{"formula": "rhombohedral Pt₃Cu₂", "sg": "R3̄m", "case": "at 8 GPa", "xc": "PET-OMat-S (machine-learned potential)", "lowest optical phonon at the zone centre (negative if imaginary) [cm⁻¹]": 45.74}
{"formula": "tetragonal BaSrCu₂Se₂F₂", "sg": "P4mm", "case": "substitutional N impurity at the Se site, site 1a at 0 0 0.5", "xc": "hybrid DFT (HSE06)", "transition level above valence band (0/-1) [eV]": 0.91, "transition level below conduction band (0/-1) [eV]": 1.62}
{"formula": "orthorhombic PbB₄O₇", "sg": "Pmn2₁", "case": "substitutional F impurity at the O site, site 2a at 0 0.76 0.39, in the growth that favours it most", "xc": "r2SCAN with HSE06 band edges", "remark": "further charges may be stable", "formation energy with Fermi level at valence band top (charge +1) [eV]": -2.07, "formation energy with Fermi level at valence band top (charge -1) [eV]": 7.66}
{"formula": "Fm-3m Ag(100) on Fm-3m Rb2PtCl6(111), fit 2", "xc": "r2SCAN+rVV10 with HSE06 band edges", "remark": "this method failed a lab check: a barrier's change between two metals on one substrate", "electron barrier [eV]": 0.569, "hole barrier [eV]": 2.45}
{"formula": "P4/nmm CuMnAs(001) on Pnma Ni2Si(001)", "xc": "r2SCAN+rVV10", "work of separation [J/m²]": 3.57, "shortest distance across [Å]": 2.28, "contact potential [eV]": 0.179}
{"formula": "L10 NiPd", "xc": "DFT (r2SCAN)", "density [g/cm³]": 10.63, "energy above competing phases [meV/atom]": 50, "cohesive energy [eV/atom]": 4.34, "states at Fermi level [per eV per atom]": 1.29}
{"formula": "orthorhombic Mg₂(BO₃)F", "sg": "Pnma", "xc": "DFT (r2SCAN)", "rms displacement along one axis (B, 0 K) [pm]": 5.0, "rms displacement along one axis (B, 300 K) [pm]": 6.8, "rms displacement along one axis (O, 0 K) [pm]": 5.4, "rms displacement along one axis (O, 300 K) [pm]": 7.8, "rms displacement along one axis (F, 0 K) [pm]": 5.6, "rms displacement along one axis (F, 300 K) [pm]": 8.0}
{"formula": "monoclinic AgAuO₂", "sg": "P2₁/c", "case": "negative charge carriers (e⁻)", "xc": "r2SCAN with spin–orbit coupling", "remark": "The undoped crystal's own electrons and holes change the coefficient by 10 μV/K or more up to 10¹⁹ per cm³ at 900 K, and the second set's often at heavier doping and lower temperature too. Those values hang on the gap, and on giving electrons and holes the same relaxation time. r2SCAN usually makes a gap too narrow. HSE06 gives these bands a gap of 1.85 eV", "Seebeck coefficient at 300 K (doping 1e+18 per cm³) [μV/K]": -565, "Seebeck coefficient at 300 K (doping 1e+19 per cm³) [μV/K]": -368, "Seebeck coefficient at 300 K (doping 1e+20 per cm³) [μV/K]": -179, "Seebeck coefficient at 300 K (doping 1e+21 per cm³) [μV/K]": -48}
{"formula": "orthorhombic CoSi", "sg": "Pnma", "case": "+0.5% uniaxial strain along [010]", "xc": "GFN1-xTB (tight binding)", "remark": "doubtful: it relaxed to a cell whose proportions differ from the given one's by over 8%; without LO-TO splitting", "highest zone-center phonon frequency [cm-1]": 408, "expt.": "unstrained CoSi (P213): highest zone-centre phonon = 420 cm⁻¹ (single crystal, infrared reflectivity)"}
{"formula": "Ag2MnAlS4", "sg": "I-4", "xc": "DFT (r2SCAN)", "log moment slope with log volume": 0.55, "hydrostatic bulk modulus [GPa]": 66.2}
{"formula": "orthorhombic BaFe₂O₄", "sg": "Cmc2₁", "xc": "DFT (r2SCAN)", "shear modulus [GPa]": 32, "Young's modulus [GPa]": 84}
{"formula": "Hg3ZnSeTe3", "sg": "Cm", "xc": "vdW-DF-cx", "remark": "doubtful: it includes the strain energy of another functional's geometry", "formation energy [eV/atom]": -0.19}